Calculated properties

| Crystal | Symmetry | Case | Functional | Remark | Result | experiment |
|---|---|---|---|---|---|---|
| pyrite lithium superoxide | - | - | r2SCAN-L | - | V/N 9.0 Å^3/atom | LiO2 (Fm-3m): volume = 8.59 Å³/atom (diffraction) |
| monoclinic C6H4N3NaO3S | P21/c, No. 14 | - | r2SCAN+rVV10 | - | G-modulus 6.6 GPa; elastic modulus 17.0 GPa; transverse contraction ratio 0.29; density ρ 1.75 g/cm³; B 12.1 GPa; Ranganathan–Ostoja-Starzewski anisotropy index 2.8 | - |
| tetragonal Rb2TiCl4 | I4/mmm, No. 139 | - | r2SCAN+U+rVV10 | - | distance between the nearest titanium and chlorine atoms 2.52 Å; distance between the nearest rubidium and chlorine atoms 3.22 Å | - |
| CaMgAu2Al2 | P-3m1 | - | r²SCAN | metallic, and in good metals electrons carry most of the heat | B/G 1.96; longitudinal acoustic velocity 4.16 km s⁻¹; sound velocity v_T (shear mode) 2.29 km s⁻¹; average sound velocity 2.55 km s⁻¹; θ_D 279 K; glass limit of κ_lat 0.65 W/(m·K) | - |
| triclinic C28H28N4O2S2 | P-1, No. 2 | - | r2SCAN+rVV10 | - | m_e* 31.00 m₀ | - |
| tetragonal Ba2LaCu2NbO8 | I4/mcm, No. 140 | - | r2SCAN+U | - | energy above the hull (EAH) 0.0 meV/atom; density ρ 6.65 g/cm³ | - |
| rutile titanium dioxide | - | Cu interstitial migration, singly positive | HSE06 | this method missed its lab check | migration barrier along [0 0 1] 0.10 eV | - |
| orthorhombic Th2NiB10 | Pbam, No. 55 | - | r²SCAN | - | elastic stiffness C11 404 GPa; elastic stiffness C12 146 GPa; elastic stiffness C13 74.7 GPa; elastic stiffness C22 417 GPa; elastic stiffness C23 68.4 GPa; elastic stiffness C33 525 GPa | - |
| tetragonal TiTaC2 | I41/amd, No. 141 | - | r2SCAN, harmonic | - | lowest zone-centre optical mode frequency calculated with r2SCAN (negative if imaginary) 162 cm⁻¹; highest Γ-point phonon frequency without LO-TO splitting (r2SCAN) 641 cm⁻¹; lowest phonon frequency at cell-doubling wave vectors from r2SCAN (negative values denote imaginary modes) 108 cm⁻¹; r²SCAN minimum phonon frequency (negative if imaginary, otherwise set to 0) 0 cm⁻¹; highest frequency in the r²SCAN phonon dispersion 756 cm⁻¹; average phonon frequency (r2SCAN) 407 cm⁻¹ | - |
| YSeF | P4/nmm | - | SevenNet-l3i5 (machine-learned potential) | - | c44 41.67 GPa; Voigt-Reuss-Hill Poisson ratio ν_VRH 0.313; isotropic aggregate V_P 5.130 km s⁻¹; polycrystalline transverse sound velocity 2.675 km s⁻¹; θ_D^el 339.6 K | - |
| V5W2Mo5 | C2/m | - | r²SCAN | - | distance between the nearest vanadium and molybdenum atoms 2.63 Å; distance between the nearest vanadium and tungsten atoms 2.65 Å; minimum Mo–Mo interatomic distance 2.66 Å | - |
| monoclinic Li4MnPdO6 | C2, No. 5 | - | r2SCAN + spin-orbit coupling | - | MCA constant 0.039 MJ/m³; magnetic anisotropy energy (MAE) 0.025 meV per magnetic atom; spin contribution to the magnetization 0.34 T | - |
| tetragonal Cs2Hg2SnCl4 | I4/mmm, No. 139 | - | r2SCAN+rVV10 | - | Cs-site V_zz 2.34 ×10²¹ V/m²; asymmetry parameter of the electric field gradient at Cs 0.00; Cs NQCC (absolute value) 0.194 MHz; highest nuclear quadrupole resonance frequency of cesium 0.042 MHz; Sn-site V_zz -27.8 ×10²¹ V/m²; asymmetry parameter of the electric field gradient at Sn 0.00 | - |
| monoclinic LaCO | C2/m, No. 12 | - | PET-OMAD-S (machine-learned potential) | - | V/N 17.0 Å^3/atom | - |
| CuSbS3 | R-3 | Mg on Cu's site | HSE06 | - | transition level ε(+/0) measured from the VBM 0.87 eV; transition level ε(+/0) measured down from the CBM 0.00 eV | - |
| hexagonal CsRbLa2O4 | P-6m2, No. 187 | -3% uniaxial strain along [1-100] | LDA | - | V/N 19.0 Å^3/atom | - |